First-principles data

Formula & Symmetry & observed & Functional & Result \\
\hline
monoclinic PdCdCsBr$_{6}$ & C2 & - & HSE06 & sizes of the largest moments within atomic spheres (Pd) 0.52 μB; sizes of the largest moments within atomic spheres (Br) 0.15 μB \\
orthorhombic SnZrSe$_{4}$ & Imm2 & - & r2SCAN+rVV10 & lattice thermal conductivity in its best direction at 300 K by the Boltzmann equation in r2SCAN 5.20 W/(m K) \\
tetragonal ordered Mg$_{0.2}$Hg$_{0.4}$Cd$_{0.4}$Se & I-4m2 & - & HSE06 + SOC & undoped Seebeck coefficient (600 K) -591 μV/K; undoped Seebeck coefficient (900 K) -391 μV/K \\
orthorhombic perovskite terbium cobaltite & - & volume 10.42 Å³/atom (diffraction) & r2SCAN+U & volume 10.3 Å³/atom \\